Calculated properties

| crystal | symmetry | case | method | remark | result | experimental value |
|---|---|---|---|---|---|---|
| K2GaCl4F | P4/mmm | - | r2SCAN+rVV10 | - | mean Bader basin volume (K) 20.0 Å³; mean Bader basin volume (Ga) 8.2 Å³; mean Bader basin volume (Cl) 30.5 Å³; mean Bader basin volume (F) 13.7 Å³ | - |
| (111̄) monoclinic LaCO surface | No. 12 | outermost layer O, subsurface C | r2SCAN | - | outer atoms move out from slab middle (O) -0.20 Å | - |
| orthorhombic BaPdSe | No. 63 | - | r2SCAN | - | shear modulus 13 GPa; Young's modulus 36 GPa | - |
| orthorhombic Ca₂ScAlS₅ | No. 36 | - | r2SCAN | - | nearest neighbours (Al–S) 2.19 Å; nearest neighbours (Sc–S) 2.48 Å; nearest neighbours (Ca–S) 2.83 Å | - |
| monoclinic Cu₂VO₃(PO₄) | No. 8 | - | HSE06 | - | computed band gap 3.60 eV | - |
| V8SiGe3 | P422 | on the lattice of Mo8SiGe3 | TM | doubtful: the cell isn't fully relaxed | density of states within about 0.4 eV of the Fermi level 1.123 states/eV per atom | - |
| hexagonal BaNi₃Ag₂ | No. 191 | - | PBEsol | - | bulk modulus 101 GPa | - |
| Pb2ZrTiO6 | R3m | P on Ti's site, in the growth that favours it most | r2SCAN with HSE06 band edges | further charges may be stable | formation energy with Fermi level at valence band top (charge +1) 1.14 eV | - |
| K4MgF6 | R-3c | - | r2SCAN shifted to the HSE06 gap | - | refractive index at 589 nm (across c) 1.39; refractive index at 589 nm (along c) 1.40 | - |
| ZrRu2TaN4 | P2/m | - | PBEsol | - | elastic Debye temperature 578.8 K | - |
| trigonal SrSnTeO₆ | No. 149 | substitutional La impurity at the Sr site, at the chemical potential limit most favorable to the defect | r2SCAN with HSE06 band edges | further charges may be stable | formation energy with Fermi level at valence band top (charge +1) -2.85 eV | - |
| rhombohedral AgAuF₆ | No. 148 | electrons as charge carriers | HSE06 + SOC | - | highest power factor over relaxation time (300 K) 24 ×10¹⁰ W/(m K² s); highest power factor over relaxation time (600 K) 61 ×10¹⁰ W/(m K² s); highest power factor over relaxation time (900 K) 85 ×10¹⁰ W/(m K² s) | - |
| monoclinic CuSeO₃ | No. 12 | - | r2SCAN+U+rVV10 | - | volume 13.4 Å³ per atom | CuSeO3 (P-1): volume = 13.20 Å³/atom (diffraction) |
| Cr3O(PO4)3 | P21/m | - | r2SCAN+U | - | plasma frequency 0.93 eV; rms Fermi velocity 1.32 ×10⁵ m/s; resistivity times mean free path 78.4 ×10⁻¹⁶ Ω m²; lowest plasma frequency 0.16 eV; highest plasma frequency 1.42 eV; resistivity times mean free path along best axis 34.6 ×10⁻¹⁶ Ω m² | - |
| (110) monoclinic Ag₂HgGeTeSe₃ surface | No. 8 | - | r2SCAN+rVV10 | - | surface energy 0.37 J/m² | - |
| Sc3PTe | P21/m | - | r2SCAN | - | elastic constant (C44) 56.0 GPa; elastic constant (C55) 40.2 GPa; elastic constant (C66) 57.7 GPa; elastic constant (C15) 7.4 GPa; elastic constant (C25) -1.9 GPa; elastic constant (C35) -6.0 GPa | - |
| trigonal AgBiMnCl₆ | No. 163 | - | r2SCAN+U+rVV10 | - | mean field temperature 3.1 K; Curie Weiss temperature -6.0 K | - |
| rhombohedral TaF | No. 166 | - | r2SCAN | - | formation energy -1.88 eV per atom | - |
| orthorhombic Mn₂Fe₃Ga₃ | No. 47 | - | r2SCAN | - | log moment slope with log volume 1.01; hydrostatic bulk modulus 114 GPa | - |
| orthorhombic MgCuP | No. 62 | - | HSE06 + SOC | - | undoped Seebeck coefficient (a, 300 K) -806 μV/K; undoped Seebeck coefficient (a, 600 K) -420 μV/K; undoped Seebeck coefficient (a, 900 K) -280 μV/K; undoped Seebeck coefficient (b, 300 K) 505 μV/K; undoped Seebeck coefficient (b, 600 K) 270 μV/K; undoped Seebeck coefficient (b, 900 K) 187 μV/K | - |
| RbNa2Al4Hf6N13 | P-3m1 | - | HSE06 | - | computed least direct gap 2.34 eV | - |
| monoclinic Na₂PaMoO₆ | No. 12 | - | r2SCAN | - | hole mass (along b) 4.6 m_e; hole mass (along c) 6.7 m_e | - |
| trigonal In₂S | No. 157 | - | HSE06 + SOC | - | undoped Seebeck coefficient (300 K) 63 μV/K; undoped Seebeck coefficient (600 K) 68 μV/K; undoped Seebeck coefficient (900 K) 56 μV/K | - |
| (101̄1) hexagonal PrPtSb surface | No. 187 | - | RPBE | - | adsorption energy of H by RPBE -0.52 eV | - |
| tetragonal SrIn₃Al | No. 107 | - | r2SCAN | - | nearest neighbours (In–Al) 2.66 Å; nearest neighbours (Sr–In) 3.63 Å | - |
| chalcopyrite AgAlSe2 | I-42d | - | r2SCAN | - | gap slope with pressure 52.9 meV/GPa; computed gap slope with log volume -3.12 eV; computed least direct gap slope with log volume -3.12 eV; hydrostatic bulk modulus 59.1 GPa | - |
| orthorhombic Nb₃Mn₄B₇ | No. 63 | - | r2SCAN | - | magnetisation 0.59 T; spin polarisation at Fermi level 12 % | - |
| Fm3̄m ZrN(100) on a F4̄3m GaN(100) substrate | - | - | r2SCAN+rVV10 | this method failed a lab check: work of separation | work of separation 4.00 J/m² | - |
| tetragonal VFe₃Ir₁₂ | No. 123 | - | r2SCAN | - | net magnetic moment 0.00 μB per atom | - |
| cubic CuGaS₂ | No. 216 | - | SevenNet-0 (machine-learned potential) | - | bulk modulus 63 GPa | CuGaS2 (chalcopyrite, I-42d): bulk modulus = 94 GPa |
| tetragonal Sc₄Ni | No. 87 | - | r2SCAN | - | volume 21.2 Å³ per atom | - |
| monoclinic SrV₂O₆ | No. 12 | native O interstitial | r2SCAN with HSE06 band edges | The perfect crystal gains by a distortion that a defect or a carrier set off in another calculation, so it is probably unstable at 0 K, and these numbers are for the undistorted form | transition level above valence band (+1/0) 1.54 eV; transition level below conduction band (+1/0) 2.46 eV; transition level above valence band (0/-2) 2.81 eV; transition level below conduction band (0/-2) 1.19 eV | - |